DFT results

When MnTa2O6 (P4_2/mnm) is calculated with r2SCAN+U, the electric field gradient (EFG) Vzz at manganese nuclei is 2.58 ×10²¹ V/m², the quadrupole asymmetry parameter for manganese is 0.77, the Mn quadrupolar coupling magnitude is 20.6 MHz, the maximum manganese nuclear quadrupole resonance (NQR) frequency is 5.65 MHz, the electric field gradient (EFG) Vzz at tantalum nuclei is 8.85 ×10²¹ V/m² and the quadrupole asymmetry parameter for tantalum is 0.39.

We ran DFT-r2SCAN on Li8HfO6 (R-3) and found that its atomization energy per atom with SOC is 4.78 eV per atom.

Experiment gives PtGeSe (Pca21) a volume of 18.24 Å³/atom (diffraction). When PtGeSe (Pca2_1) is calculated with DFT-PBEsol, the volume is 18.2 Å3/atom.

When a-Ni-Al-B-Si (29 at.% Al, 12 at.% B and 9 at.% Si, balance Ni) is calculated with DFT-r2SCAN (remark: a learned potential made the glass; some cells are partly ordered; this method failed its lab check), the total thermal conductivity λ at T = 600 K is 9.30 W/mK.

We ran DFT-r2SCAN on Mo3Al4B2 (C2) and found that its volume is 13.5 Å3/atom.

Experimentally, WBe22 (Fd-3m) has a density of 3.23 g/cm³ (298 K). We ran DFT-r2SCAN on WBe22 (Fd-3m) and found that its shear modulus of elasticity is 162 GPa, its E-modulus is 349 GPa, its Poisson's ratio is 0.07, its mass density is 3.29 g cm⁻³, its bulk modulus B is 137 GPa and its universal anisotropy is 0.01.

When Zn3WO6 (C2) is calculated with DFT-r2SCAN, the magnetization M is 0.00 Bohr magnetons per atom.

When Pt2AgAu (P2/m) (+2% isotropic strain within the (001) plane) is calculated with DFT-PBEsol, the lowest optical phonon frequency at Γ (imaginary shown as negative) is 74.76 cm⁻¹.